HSE06+D3 predicts that BiSBr (Pnma) has a calculated min. direct gap of 2.84 eV, a mass per unit volume of 6.87 g/cm3 and an E_hull (compound itself excluded from the hull) of -42 meV per atom. Measurements on it find a density of 6.83 g/cm³ (298 K, X-ray). Measurements on BiSBr (Pnma) find a smallest direct gap of 2.03 eV (film, photothermal deflection spectroscopy).